Computed values

[r2SCAN+D3] cubic magnesium germanide: isotropic shear modulus = 51.7 GPa, aggregate Young's modulus = 120 GPa, ν (polycrystalline) = 0.157, elastic constant C11 = 128 GPa, elastic constant C12 = 23.0 GPa, elastic constant C13 = 23.0 GPa; vs measured: shear modulus = 46.9 GPa (single crystal, isotropic average of measured single-crystal elastic constants), C11 = 118 GPa (single crystal, 298 K, adiabatic), C12 = 23 GPa
[r2SCAN + spin-orbit coupling] LaAsP4 (P21/m) (remark: The undoped crystal's own electrons and holes change the coefficient by 10 μV/K or more up to 10¹⁸ per cm³ at 300 K, up to 10¹⁹ at 600 K and up to 10²⁰ at 900 K, and the second set's often at heavier doping and lower temperature too. Those values, of which some even have their sign reversed, hang on the gap, and on giving electrons and holes the same relaxation time. r2SCAN usually makes a gap too narrow. HSE06 gives these bands a gap of 0.63 eV): intrinsic electrical conductivity in the most conductive direction divided by the relaxation time at room temperature = 0.015 ×10¹⁸ per Ω m s, intrinsic electrical conductivity in the most conductive direction divided by the relaxation time at 600 K = 0.61 ×10¹⁸ per Ω m s, intrinsic electrical conductivity in the most conductive direction divided by the relaxation time at 900 K = 2.6 ×10¹⁸ per Ω m s, undoped conductivity-to-relaxation-time ratio in the second most conductive principal direction at room temperature = 0.0094 ×10¹⁸ per Ω m s, undoped conductivity-to-relaxation-time ratio in the second most conductive principal direction at 600 K = 0.38 ×10¹⁸ per Ω m s, undoped conductivity-to-relaxation-time ratio in the second most conductive principal direction at 900 K = 1.6 ×10¹⁸ per Ω m s
[r2SCAN] Er2LuC2 (erbium lutetium carbide) (P63/mmc): volumetric mass density = 8.80 g cm⁻³, energy relative to competing phases = 9 meV per atom, density of states at the Fermi energy = 0.29 per eV per atom
[r2SCAN+U] MnSnGeO6 (P42nm), at 600 K: phononic part of the thermal conductivity for heat flow along the crystallographic a axis = 9.4 W m-1 K-1, κph ∥ b = 9.4 W m-1 K-1, phonon thermal conductivity parallel to c = 12 W m-1 K-1